CoRuO$_4$ (I4$_1$md) by r²SCAN+U -> theoretical density 6.47 g/cc, formation energy ΔE$_{cp}$ relative to the most competing phases 35 meV atom⁻¹, N(E$_F$) 0.36 per eV per atom
Al$_2$HfO$_5$ (P2/m) by r²SCAN, of the electrons alone, at long wavelengths -> refractive index 1.724, Δn 0.141
chalcopyrite CuGaTe$_2$ (I$\bar{4}$2d) by HSEsol -> calculated lowest direct bandgap 1.40 eV, theoretical density 6.05 g/cc, formation energy ΔE$_{cp}$ relative to the most competing phases -73 meV atom⁻¹ [experiment: band gap = 1.2 eV (chalcopyrite, 300 K), density = 5.99 g/cm³ (chalcopyrite)]
cubic BAs (F$\bar{4}$3m), +2.4% (111) biaxial strain, out-of-plane dimension fixed by GW (G0W0 from PBEsol) -> calculated E$_{gap}$ 1.7 eV [experiment: unstrained BAs (cubic (zinc blende), F-43m): band gap = 1.82 eV (single crystal, 300 K, UV-visible absorption)]
wurtzite GeC (P6$_3$mc), at a pressure of 1.5 GPa by hybrid DFT (HSE06) -> calculated minimum direct band gap 4.022 eV
Na$_2$Te (Fm$\bar{3}$m) by PW91 -> calculated E$_{gap}$ 2.0 eV
L12 ZrAl3 (Pm-3m) by RPBE+SOC -> electronic density of states near the Fermi level (within about 0.2 eV) 0.450 states/eV per atom
ScGaAlN$_3$ (P3m1), fixed ScInAlN$_3$ cell by DFT-PBE -> electron effective mass m* 0.47 m0
PdSbTe (P213) by phonons alone in r²SCAN, at 300 K -> r2SCAN electron mean free path at 300 K 7.8 nm
zinc-blende GaN by DFT-PBEsol -> frequency of the highest optical mode at Γ in the computed cell 667.7 1/cm, polycrystalline Poisson's ratio ν (Hill average) 0.262, polycrystalline longitudinal sound velocity 7.342 km s⁻¹, isotropic aggregate V$_S$ 4.170 km s⁻¹, Debye temperature from elastic constants 613.9 K [experiment: GaN (P63mc): Poisson's ratio = 0.183 (298 K), longitudinal speed of sound = 7.799 km/s (single crystal, average of measured single-crystal elastic constants), transverse speed of sound = 4.44 km/s (from the single-crystal elastic constants), Debye temperature = 600 K (298 K)]
NaCl-type SrO by HSE06@PBE -> calculated minimum direct band gap 5.082 eV [experiment: smallest direct gap = 5.79 eV (NaCl structure, 2 K, at X)]
ScGaN2 (P3m1) by DFT-PBEsol -> theoretical density 4.633 g/cc, average nearest-neighbor distance ⟨d$_{NN}$⟩ 1.984 angstrom, length of lattice vector a 3.359 angstrom, unit-cell parameter c 5.235 angstrom, average Sc-site bond length (4 nearest neighbors) 2.060 angstrom
NaV$_2$F$_6$ (P4$_2$/mnm) by r²SCAN+U -> theoretical density 3.57 g/cc, formation energy ΔE$_{cp}$ relative to the most competing phases -4 meV atom⁻¹
HfCu$_2$Zn (Fm$\bar{3}$m) by DFT (r2SCAN) -> minimum over directions of the r2SCAN phonon-limited resistivity ρ at 300 K 17.11 μΩ cm, r2SCAN electrical resistivity anisotropy ratio (max/min) 1, phonon-limited resistivity at 77 K from the Ziman formula (r2SCAN) 3.38 μΩ cm, phonon-limited temperature coefficient of resistivity α (r2SCAN, 300 K) 0.348 % per K, τ$_{Drude}$ (300 K, r2SCAN) 11.7 fs, Drude plasma frequency calculated with r2SCAN 4.95 eV
ThGa$_2$C$_2$ (P$\bar{3}$m1) by r²SCAN, from the optical spectrum -> intraband plasma energy ħω_p 3.25 eV
ZnSnS$_3$ (R3m) by hybrid DFT (HSE06) -> calculated lowest direct bandgap 1.15 eV, calculated band gap with SOC 0.57 eV
KCaBi (P4/nmm) by hybrid DFT (HSE06) -> calculated lowest direct bandgap 1.65 eV
Zr2PNI2 (P21/m) by hybrid DFT (HSE06) -> calculated E$_{gap}$ 1.2 eV
YMg (Pm$\bar{3}$m), fixed YZn cell by DFT-PBEsol -> bulk resistivity at room temperature 39 μΩ cm
MnP$_2$SnSe$_4$S$_2$, atomically thin sheet by hybrid DFT (HSE06) -> calculated E$_{gap}$ 1.8 eV
antifluorite Li$_2$Se (Fm$\bar{3}$m), at a pressure of 4 GPa by vdW-DF-cx -> volume per atom 17 Å^3/atom [experiment: Li2Se (Fm-3m) at ambient pressure: volume = 18.05 Å³/atom (diffraction)]
GaAs, doped with 10^18.3 cm⁻³ Zn, grown at 475 °C with anion share 0.33 and 10^−1 bar of hydrogen, annealed at 475 °C by VASP (PBEsol with hybrid band edges) -> log10 p (cm^-3) 18.30, acceptor energy level 0.0223 eV, common logarithm of the compensating charge per cubic centimetre 13.53, supersaturation Δμ -0.120 eV
CsLiSe (P4/nmm) by HSEsol -> calculated E$_{gap}$ 3.3 eV
SOCl$_2$ (P2$_1$/c) by r²SCAN+D4 -> theoretical density 2.08 g/cc, formation energy ΔE$_{cp}$ relative to the most competing phases -45 meV atom⁻¹
Co$_2$ZnSn (110) surface (P4/mmm), film thickness 4.3 Å by RPBE -> calculated E$_{gap}$ 0.0 eV
ZnSe, -2% isotropic strain within the (111) plane by DFT (LDA) -> calculated minimum direct band gap 1.126 eV [experiment: unstrained ZnSe (zincblende, F-43m): band gap = 2.82 eV (0 K)]
InSe: monolayer InSe with 2 O added and 1 Se removed, structure 9734fc by our DFT code (PBEsol) -> E − E$_{initial}$ -0.72 eV
Sb2Te3 (Pnma), sheet, 1 layer by PBE+D3(BJ) -> cleavage energy E$_{cl}$ 0.5 J/m²
VNbC$_2$ (P$\bar{6}$m2) by DFT-PBEsol (remark: without LO-TO splitting) -> highest optical phonon frequency at Γ 773 1/cm
BaPdSi (P2$_1$3) by r²SCAN+rVV10 -> total magnetic moment per atom 0.0 Bohr magnetons per atom
ordered Ga$_{0.5}$Al$_{0.5}$P$_{0.75}$As$_{0.25}$ (P3m1) by LDA+SOC -> calculated E$_{gap}$ 1.2 eV
CuAuBe$_2$ (Fm$\bar{3}$m) by DFT (r2SCAN) -> total magnetic moment per atom 0.0 Bohr magnetons per atom